First-principles data

r²SCAN shifted to the HSE06 gap gives germanium dioxide (C2/c, no. 15) a refractive index at 589 nm (at 56° from a) of 1.51, a refractive index at 589 nm (at 34° from c) of 1.52 and a refractive index at 589 nm (along b) of 1.53. Experiment gives GeO2 (P3221) a refractive index of 1.695 (single crystal, at 589 nm, in the basal plane, polarizing microscope). r²SCAN gives Y₂RhIrAl (Imm2, no. 44) (remark: metallic, and in good metals electrons carry most of the heat) an electronic thermal conductivity by Wiedemann Franz at 300 K of 18 W/(m K), a bulk over shear modulus of 3.09, a longitudinal sound speed of 4.57 km/s, a transverse sound speed of 2.17 km/s, a mean sound speed of 2.45 km/s, a Debye temperature of 268 K and a minimum lattice thermal conductivity of 0.67 W/(m K). r²SCAN predicts that La₂Pt₆Ga (C2/m, no. 12) has an energy of formation of -1.04 eV/atom. r²SCAN gives Ag₉ZnIn₂ (P4/mmm, no. 123) a phonon-limited resistivity at 300 K of 6.9 μΩ cm. r²SCAN+rVV10 predicts that CsAg₂PS₄ (I222, no. 23) has a distance to the next valence band of 0.87 eV. LDA predicts that CaAg3Si2 (Cmmm) has a density of states within about 0.2 eV of the Fermi level of 0.298 states/eV per atom. r²SCAN+rVV10 gives a-GeSbSe (atomic ratio Ge:Sb:Se = 31:22:47) (remark: a learned potential made the glass) a harmonic heat capacity (500 K) of 0.284 J/(g K) and a harmonic heat capacity (600 K) of 0.285 J/(g K). r²SCAN+rVV10 predicts that AcBr₂F (R3m, no. 160) has a field gradient Vzz (Ac) of 32.9 ×10²¹ V/m², a field gradient's asymmetry (Ac) of 0.00, a field gradient Vzz (F) of -4.04 ×10²¹ V/m² and a field gradient's asymmetry (F) of 0.00. r²SCAN+rVV10 predicts that RbMnP₂S₇ (C2, no. 5) has an energy of formation of -0.68 eV/atom. HSE06 gives a calcium vacancy defect (VCa) in CaTa₂O(P₄O₁₃)(P₂O₇) (C2/m, no. 12) (remark: further charges may be stable) a transition level above valence band (0/-2) of 1.92 eV and a transition level below conduction band (0/-2) of 2.89 eV. PBEsol predicts that tin disulfide (P2₁/c, no. 14) has a mean electron mass of 0.28 m_e. r²SCANh gives YBi3Si6O18 (P3) an energy of formation of -2.67 eV/atom. r²SCAN predicts that Sr₇Sn(BO₃)₆ (R3̄, no. 148) has an isochoric specific heat at 298 K of 0.503 J/(g K). r²SCAN predicts that VCr2PtN (P4/mmm) has a states at the Fermi level per eV per atom of its element (V 3d) of 1.28, a states at the Fermi level per eV per atom of its element (Cr 3d) of 0.50, a states at the Fermi level per eV per atom of its element (Pt 5d) of 0.22 and a states at the Fermi level per eV per atom of its element (N 2p) of 0.13. r²SCAN+rVV10 predicts that Y₃IrO₆ (R3̄, no. 148) has an energy of formation of -3.10 eV/atom. HSE06 gives Ca₅Si₂As₆ (Pbam, no. 55) a theoretical band gap of 0.73 eV. PBEsol+D3(BJ) gives MgZnO₂ (P4/mmm, no. 123) (1 + 1 superlattice) a bulk modulus of 184 GPa. LDA predicts that SnGeSi₃ (C2/m, no. 12) has a density of states within about 0.4 eV of the Fermi level of 0.070 states/eV per atom. r²SCAN+rVV10 gives a configurationally random alloy of In₀.₆₂₂Al₀.₃₇₈As (F4̄3m, no. 216) a mixing energy of 10.2 meV/atom, an interaction parameter of 0.087 eV per shared site, a density of 5.02 g/cm³ and a volume above Vegard's law of -0.4 %. r²SCAN+rVV10 shifted to the HSE06 gap gives CsSm₂CuS₄ (Cmcm, no. 63) (remark: 4f levels left out) a theoretical onset above band gap of 1.32 eV, an onset of direct absorption at 10 per μm of 3.44 eV, a direct absorption at 589 nm of 0.63 per μm and an efficiency of an ideal solar cell 0.5 μm thick by direct absorption of 11.2 %. r²SCAN gives BeAl2SiP4 (I-42m) a density of 2.40 g/cm³, an energy above competing phases of 30 meV/atom and a cohesive energy of 4.23 eV/atom. r²SCAN gives Cu6InSn (Pmm2) a theoretical band gap of 0.00 eV. r²SCAN+rVV10 predicts that Sr₃Pt₄Sb₄ (Immm, no. 71) has a mean Bader charge (Sr) of 1.44 e, a mean Bader charge (Pt) of -1.06 e and a mean Bader charge (Sb) of -0.02 e. r²SCAN predicts that YTi₂Ge₂ (I4/mmm, no. 139) has a states at the Fermi level of 0.32 per eV per atom. r²SCAN+rVV10 gives Li2BaThBr8 (P2/m) an energy above hull of 101 meV/atom, a cohesive energy of 3.91 eV/atom, a density of 4.21 g/cm³ and a formation energy with spin-orbit coupling of -1.938 eV/atom. r²SCAN gives Ni2Cu3Au4 (I4/mmm) a density of 14.45 g/cm³, an energy above competing phases of 46 meV/atom, a cohesive energy of 3.85 eV/atom and a states at Fermi level of 0.52 per eV per atom. r²SCAN predicts that ZrNi₄P₂ (P4₂/mnm, no. 136) has an interband ε2 (3 eV) of 11 and an interband ε2 (5 eV) of 8.9. Boltzmann equation in r²SCAN gives MgSb2O4 (P42/mbc) a share of the lattice thermal conductivity that is tunnelling between modes at 300 K by the Boltzmann equation in r2SCAN of 6.68 %, a ratio of the best direction's lattice thermal conductivity to the worst's at 300 K by the Boltzmann equation in r2SCAN of 1.74, a lattice thermal conductivity in its worst direction at 300 K by the Boltzmann equation in r2SCAN of 3.58 W/(m K), a mean width of the phonons, as a share of their frequency, at 300 K by the Boltzmann equation in r2SCAN of 1.70 % and a mean lattice thermal conductivity at 300 K by the Boltzmann equation in r2SCAN of 4.47 W/(m K). r²SCAN with HSE06 band edges predicts that interstitial H in ZnAlAsSe (R3m) (in the growth that favours it most) has a formation energy with Fermi level in mid gap of 1.89 eV. PBEsol gives a neutral Mg interstitial in MgCdS2 (R3m) (32-atom cell, from the pure elements) a defect formation energy of 1.62 eV. r²SCAN+rVV10 gives P63mc AlN(11-20) on Fm-3m Pd(111) (remark: this method missed its lab check) an electronic permittivity of the film along the normal of 4.20. r²SCAN gives Mg₃MoN₄ (Pmn2₁, no. 31) a refractive indices for light polarised (along a) of 2.217, a refractive indices for light polarised (along b) of 2.163 and a refractive indices for light polarised (along c) of 2.245.